DFT results

compound & symmetry & system & functional & remark & result & measured \\
\hline
half-Heusler LiAlSi & - & +2% biaxial strain in the (110) plane, other dimensions held & PBEsol & - & mean distance to the nearest neighbour 2.583 Å; shortest distance from Li to its first shell of neighbours 2.588 Å; longest distance from Li to its first shell of neighbours 2.602 Å & - \\
Ba$_5$PdSn$_4$ & P$\bar{1}$ & - & r2SCAN & - & density 5.45 g/cm³; energy above competing phases 51 meV/atom; cohesive energy 3.50 eV/atom; states at Fermi level 0.29 per eV per atom & - \\
hexagonal Na$_3$P & P6$_3$/mmc & - & r2SCAN+rVV10 & - & volume 22.8 Å³ per atom & volume 23.32 Å³/atom (165 K, diffraction) \\
tetragonal PbTiO3 & P4mm & - & PBEsol & - & volume 12.6 Å³ per atom & volume 12.66 Å³/atom (90 K, diffraction) \\
IrSeCl & P6$_3$mc & - & r2SCAN+rVV10 & - & density 8.07 g/cm³; cohesive energy 4.39 eV/atom & - \\
CsSn$_2$IBr$_4$ & I4/mcm & - & r2SCAN+rVV10 & - & holes' distance to the next band at their edge 0.20 eV; electrons' least distance to the next band, among the states near their edge 0.96 eV; holes' least distance to the next band, among the states near their edge 0.00 eV & - \\
PrRhCd$_2$ & Fm$\bar{3}$m & - & r2SCAN+rVV10 & - & volume 21.3 Å³ per atom & - \\
wolframite-type ScTaO4 & P2/c & -0.5% uniaxial strain along [100] & PBE & - & energy relative to the unstrained cell 0.177 meV/atom; uniaxial stress, positive in tension -0.776 GPa & - \\
ordered Mg$_{0.5}$Zn$_{0.5}$O & P$\bar{4}$m2 & -1% biaxial strain in the (100) plane & PBEsol & - & volume 11.7 Å³ per atom & - \\
wurtzite InN & P6$_3$mc & -1.6% biaxial strain in the (0001) plane & PBEsol & - & volume 15.2 Å³ per atom & unstrained InN (P63mc): volume 15.39 Å³/atom (diffraction) \\
Li$_2$BaLaGe$_3$ & Cmcm & - & PBE & - & density 5.04 g/cm³; energy above competing phases 42 meV/atom; cohesive energy 3.52 eV/atom; states at Fermi level 0.46 per eV per atom & - \\
Nb$_6$InSn & Pm$\bar{3}$ & - & rev-vdW-DF2 & doubtful: the cell and its end members may not have kept one structure & energy of mixing from Nb3Sn and Nb3In in the Pm-3n structure 2.500 meV/atom & - \\